First-principles data

* Cs₂HgO₂ (110) on top of ScAlN₂ (100) [wurtzite (11-20)]: r2SCAN+rVV10 work per unit area to separate the interface into two free surfaces 1.28 J m-2, smallest cross-interface atomic separation 1.88 Å, interfacial dipole shift -3.49 eV
* Ge₅SSe₃Te (R3m): PBEsol (remark: doubtful: the gap is so narrow that the bands may be inverted) effective mass of electrons 0.14 m0
* NiAs-type vanadium monotelluride (P6₃/mmc): r2SCAN+rVV10 bulk elastic modulus 69 GPa
* Sr₃Rh₆Bi₅ (Pmmn): r²SCAN DOS at E_F with SOC 0.62 per eV per atom
* h-boron nitride (P6₃/mmc), Al-on-B substitution adjacent to B on the N site (Al_B–B_N): HSE06 (remark: B_N(+1) may not be converged) pair binding energy ((Al_B-B_N)⁺² formed from Al_B⁰ + B_N⁺¹ + h⁺, positive if bound) 2.63 eV, pair binding energy ((Al_B-B_N)⁺¹ formed from Al_B⁰ + B_N⁺¹, positive if bound) 1.75 eV
* LaCo₃Ni₂ (P6/mmm): r²SCAN λ_dip (reflectance) 500 nm, reflectivity at the bottom of the spectral dip 52 %
* Co₂FeSi (Fm-3m): PBEsol+SOC N(E) within ~0.2 eV of E_F 1.186 states/eV per atom, highest spin magnetic moment among all atomic sites 2.664 μB, maximum absolute m_orb over all atomic sites 0.068 μB [experimental value: ordered moment = 2.6 μB (L2_1 full Heusler, for Fe, 300 K, XMCD at L2)]
* La4IrSe3 (Cmmm): r2SCAN+rVV10 real part of the dielectric function at 633 nm 4.9, ε_2 at 633 nm 3.8
* P4/nmm BaHI(001) on P4/nmm LaOF(001): r2SCAN+rVV10 with HSE06 band edges barrier height for holes going from BaHI to LaOF 1.57 eV, barrier height for electrons going from LaOF to BaHI -1.33 eV
* Al₅N₂P₃ (Imm2): HSE06 lowest optical phonon frequency at Γ (imaginary shown as negative) 127.3 cm⁻¹
* KNa₂Bi (Fm-3m), cell parameters taken from KNa₂Sb: LDA ν (Hill average) 0.230, isotropic aggregate V_P 3.304 km s⁻¹, transverse sound velocity v_t of the polycrystalline aggregate 1.957 km s⁻¹, θ_D^el 216.2 K
* NbCrP (Pnma): r²SCAN EFG tensor eigenvalue V_zz for Nb -3.29 ×10²¹ V/m², η of the EFG at Nb 0.61, modulus of the niobium nuclear quadrupole coupling e²Qq/h 25.5 MHz, highest NQR transition frequency for Nb 4.11 MHz, EFG tensor eigenvalue V_zz for Cr 1.70 ×10²¹ V/m², η of the EFG at Cr 0.17
* UOBr (R-3m): r2SCAN+rVV10 partial DOS of U 6d states at E_F per eV and U atom 0.011, partial DOS of U 5f states at E_F per eV and U atom 0.13, partial DOS of O 2p states at E_F per eV and O atom 0.002, partial DOS of Br 4p states at E_F per eV and Br atom 0.002
* kurgantaite SrCaB₅O₉Cl·H₂O: r²SCAN atomic volume 10.4 Å^3/atom [experimental value: volume = 10.34 Å³/atom (diffraction)]
* Sn2Ge2Sb5 (P-3m1): r2SCAN+rVV10 heat of formation 0.07 eV atom⁻¹
* Zr2N2Se (Immm): r²SCAN electron DOS mass m_de 1.3 m0, conduction band effective density of states N_c at room temperature 3.8e+19 per cm³, energy separation to the next conduction band 0.93 eV, m_h 0.72 m0, hole DOS mass m_dh 1.1 m0, valence-band effective DOS at room temperature 2.9e+19 per cm³
* copper indium diselenide (110) deposited on beryllium telluride (110): r2SCAN+rVV10 with HSE06 band edges (remark: this method missed its lab check) barrier height for electrons going from BeTe to CuInSe₂ -1.73 eV
* ScPd₇P₂ (I4/mmm): r²SCAN partial DOS of Sc 3d states at E_F per eV and Sc atom 0.17, partial DOS of Pd 4d states at E_F per eV and Pd atom 0.29, partial DOS of P 3p states at E_F per eV and P atom 0.54
* Ca₂SnGeSe₄ (P2/m), under biaxial strain of -2.25% in the (001) plane: MACE-MPA-0 (machine-learned potential) atomic volume 25.9 Å^3/atom
* NiBSe₃ (C2/m): r2SCAN+rVV10 linear pressure coefficient of E_g -22.4 meV/GPa, computed hydrostatic deformation potential of the gap (dE_g/dlnV) 0.74 eV, computed hydrostatic deformation potential of the lowest direct gap (dE/d ln V) 1.74 eV, bulk modulus −V(∂P/∂V) 33.1 GPa
* (210) ordered MgTe₀.₂₅Se₀.₇₅ surface (Pmn2₁): r²SCAN specific surface energy 0.45 J m-2
* chalcostibite CuSbS2 (Pnma), -1.5% uniaxial strain along [100]: PBEsol atomic volume 19.8 Å^3/atom [experimental value: unstrained CuSbS2 (Pnma): volume = 20.69 Å³/atom (diffraction)]
* Na(110) on B-ended Mo2B(001) (CuAl2 structure): r2SCAN+rVV10 reversible work per unit area to separate the interface into two free surfaces 1.48 J m-2, min(W_sep, 2γ_metal) 0.53 J m-2, contact angle 0 deg, interlayer distance at the interface 2.10 Å
* Rh2O3(II)-type gallium sesquioxide: GW (G0W0 from r2SCAN) computed minimum direct energy gap 5.01 eV, quasiparticle weight at the valence band maximum 0.79, QP weight at the CBM 0.84, computed E_g^SOC 4.82 eV, computed minimum vertical band gap in the presence of SOC 5.01 eV [experimental value: Ga2O3 (β): band gap = 4.6 eV (bulk sample, REELS); Ga2O3 (β, C2/m): smallest direct gap = 4.9 eV (ARPES)]
* SrMoGeO₅ (C2/c), neutral Ge vacancy (V_Ge), calculated in a cell of 32 atoms: HSE06 (remark: doubtful) net magnetic moment of the simulation cell (spin only) 1.998 μB
* ordered Sn₀.₁₈₇₅Si₀.₈₁₂₅ (R3m), neutral Sn vacancy (V_Sn) (site 2 of 3), 48-atom host supercell, Si-rich regime: r²SCAN (remark: doubtful) E_f 3.32 eV
* Rb₃Pr₃P₄S₁₆ (P-1), native Pr interstitial (Prᵢ): r2SCAN+rVV10 with HSE06 band edges (remark: further charges may be stable) N_unpaired (excluding 4f, q = +3) 0.00, N_unpaired (excluding 4f, q = +1) 0.00, N_unpaired (excluding 4f, q = 0) 1, N_unpaired (excluding 4f, q = -1) 0.00, N_unpaired (excluding 4f, q = -3) 0.00
* aluminum phosphide (110) deposited on zinc germanium arsenide (110): HSE06 (remark: not checked against measurements) barrier height for holes going from AlP to ZnGeAs₂ -1.24 eV, barrier height for electrons going from ZnGeAs₂ to AlP -0.03 eV
* GaAs on Ge(110) with Bi incorporated on Ge sites at the interface, 1.46×10¹⁴ atoms/cm²: r²SCAN ΔE vs. main interface site (Ge site, Ge interior) 0.00 eV, energy to move the impurity from the main interface site to a lattice site in the fourth germanium atomic layer 0.00 eV, energy at the substitutional site in the second Ge atomic layer relative to the main interface site 0.00 eV, ΔE vs. main interface site (Ge site, atomic layer 1 of Ge) 0.00 eV
* Ho₂Mo₂C₃ (C2/m): r²SCAN unscreened free-carrier plasma energy ħω_p 3.04 eV, lowest principal unscreened plasma frequency 2.43 eV, energy of the lowest-lying plasmon 18.04 eV, Q_LSP (−ε′/ε″) at 633 nm 0.05, solar absorptance of an opaque sample 48 %, visible light transmittance of a 10 nm film 33 %
* Mo₃O₅ (P-3c1): r2SCAN+U atomic volume 11.7 Å^3/atom
* BaInSiH (P3m1): PBEsol Hill shear modulus 35.15 GPa, Young's modulus E in the Hill approximation 84.19 GPa, C11 121.5 GPa, C12 32.91 GPa, C13 24.44 GPa